Calculated properties

formula & symmetry & system & theory & mean atomic volume [Å³ per atom] & experimental value \\
\hline
RbTlBeF$_{4}$ & P2$_{1}$/m & - & DFT (r2SCAN) & 18.0 & - \\
NiP$_{4}$O$_{12}$ & P$\bar{1}$ & - & r2SCAN+U & 13.4 & - \\
IrGe & Pnma & - & revPBE+D3 & 15.3 & volume 15.37 Å³/atom (diffraction) \\
C$_{6}$H$_{22}$Cl$_{4}$N$_{2}$Sn & P$\bar{1}$ & - & r2SCAN+rVV10 & 10.2 & volume 10.92 Å³/atom (297 K, diffraction) \\
Ca2MoO5 & P1 & - & hybrid DFT (HSE06) & 14.4 & - \\
2H-WSe2 & P63/mmc & at 3 GPa & r2SCAN+rVV10 & 19.6 & WSe2 (P63/mmc) at ambient pressure: volume 20.15 Å³/atom (diffraction) \\
Rb$_{2}$GeTe$_{2}$Se & C2/m & - & r2SCAN+rVV10 & 38.5 & - \\
ReRu$_{2}$Ir & Cmcm & - & DFT (r2SCAN) & 13.9 & - \\
ScHfN2 & P63/mmc & - & PET-OMat-S (machine-learned potential) & 11.7 & - \\
CaY$_{2}$Au$_{2}$AgIn$_{3}$ & Ima2 & - & DFT-PBEsol & 22.4 & - \\
Ga4Al2BP7 & R3m & - & PET-OMAD-S (machine-learned potential) & 18.9 & - \\
Sr$_{2}$HoSbO$_{6}$ & P2$_{1}$/c & - & DFT (r2SCAN) & 14.0 & - \\